Computed values

Cu2NiIn in R3m, no spin by DFT-r2SCAN -> mass density 9.18 g/cm3, cohesive energy 3.74 eV per atom, Fermi-level density of states 0.49 per eV per atom
Ca2NbVO6 in P21/c by r2SCAN+U -> ⟨μ_spin(V)⟩ including induced moments 2 μ_B
ordered AlAs0.5P0.5 in P4/mmm by SevenNet-0 (machine-learned potential) (remark: doubtful: the cell and its end members may not have kept one structure) -> formation energy referenced to the Fm-3m phases of AlAs and AlP 40.56 meV/atom
CsTi3F9 in C2/m by r2SCAN+U -> free-carrier plasma frequency 1.17 eV, square root of the mean-square Fermi velocity 1.87 ×10⁵ m/s, ρ·λ 70.7 ×10⁻¹⁶ Ω m², lowest Drude plasma frequency 0.33 eV, plasma frequency along the direction where it is highest 1.87 eV, resistivity–mean free path product along the best axis 29.0 ×10⁻¹⁶ Ω m²
NbW4Si10 in I4/mmm by DFT-r2SCAN -> heat of formation -0.34 eV per atom
Sr2Zn3Al in Cm by DFT-r2SCAN -> absorption cross section per particle volume (C_abs/V) for a small sphere immersed in water, 400 to 700 nm 21 μm²/μm³, absorption cross section per particle volume (C_abs/V) for a small sphere immersed in water, 700 to 1350 nm 5.1 μm²/μm³
Cs2Ba2(CO3)3 in I213 by DFT-r2SCAN -> highest lattice vibrational frequency 1488 cm⁻¹, highest zone-centre LO frequency 1484 cm⁻¹, average phonon frequency ⟨ω⟩ 463 cm⁻¹, first-moment Debye temperature 888 K, maximum phonon gap 444 cm⁻¹, zero-point energy 86.1 meV/atom
Sc4Mg5In in C2/m by DFT-r2SCAN -> heat of formation -0.15 eV per atom
LaPtGe(101) surface in I41md, outermost layer a half layer of La, subsurface Pt and, on the other side, outermost layer a half layer of La, subsurface La and Ge by DFT-r2SCAN -> surface energy averaged over both terminations 1.28 J m⁻², half the trace of the mean surface stress tensor (tensile positive) 0.4 N/m
ScNi2 in Fd-3m by DFT-PBEsol -> atomic volume 13.2 Å³ per atom [experiment: volume = 13.72 Å³/atom (diffraction)]
Zr2V2C3 in C2/m by DFT-r2SCAN -> electronic DOS at the Fermi energy 0.45 per eV per atom
BaAgSF in P4/nmm, antisite barium on the silver sublattice (BaAg) by DFT-HSE06 (remark: further charges may be stable) -> trap level Et − Ev (+/0) 2.50 eV, trap depth Ec − Et (+/0) 0.02 eV
Ac3WO7 in Cmcm by r2SCAN+U -> CBM effective mass 1.30 m_0
glassy SiNaOx (Si:Na = 76:24) by r2SCAN with HSE06's shift (remark: a learned potential made the glass) -> calculated Tauc gap 6.442 eV, refractive index n at λ = 633 nm 1.492
ScZrRuZn in P4mm by DFT-r2SCAN -> scandium electric field gradient (Vzz) -0.73 ×10²¹ V/m², asymmetry parameter η of the Sc EFG tensor 0.00, absolute value of the nuclear quadrupole coupling constant of scandium 3.88 MHz, frequency of the uppermost Sc NQR line 0.830 MHz, zirconium electric field gradient (Vzz) 0.89 ×10²¹ V/m², asymmetry parameter η of the Zr EFG tensor 0.00
ZrTiAs in I4/mmm by DFT-r2SCAN -> linear thermal expansion coefficient αa at 300 K 9.9 ppm/K, coefficient of linear thermal expansion (CLTE) parallel to b at 300 K 9.9 ppm/K, lattice thermal expansion coefficient (1/c)(dc/dT) at 300 K 4.1 ppm/K
monoclinic HfO2 in P21/c, Ba on Hf's site next to Lu on Hf's site by DFT-r2SCAN -> Eb (isolated defects minus complex) for (Ba_{Hf}–Lu_{Hf})′′′ from Ba_{Hf}′′ + Lu_{Hf}′ -0.31 eV
Y2RuGa8 in P4/mmm by DFT-r2SCAN -> unscreened Drude plasma frequency ħω_p 4.75 eV, minimum Drude plasma frequency over polarization directions 3.81 eV, lowest plasmon frequency 14.55 eV, −Re(ε)/Im(ε) at a wavelength of 633 nm 0.17, opaque-surface solar absorptance α_sol 36 %, visible light transmittance of a 10 nm film 16 %
LaIrAuGe2 in P4/nmm, recoil-free γ-ray resonance absorption by iridium-193 by DFT-r2SCAN -> isomer shift (IS) at the Ir site relative to Ir metal 0.50 mm/s
Rb2In4O7 in P-31m by DFT-HSE06 -> calculated min. direct gap 3.06 eV, calculated electronic band gap Eg with SOC included 3.02 eV
K2Tl3InCl6 in C2/m by r2SCAN+rVV10 -> atomic volume 31.5 Å³ per atom
cubic Th3P4(110)/hexagonal MoSe2(0001) interface by r2SCAN+rVV10 with HSE06 band edges -> barrier height for holes going from the film to the substrate 0.285 eV, barrier height for electrons going from the substrate to the film -0.570 eV
Bi4O7 in P-1 by DFT-PBEsol -> frequency of the lowest Γ-point optical mode (negative values denote imaginary frequencies) 44.77 cm⁻¹
Fr2(NH3)H2 in Cm by r2SCAN + SOC -> spin-splitting energy ΔE (VB) 13 meV, α (VB spin splitting) 0.19 eV Å, spin splitting ΔCB 53 meV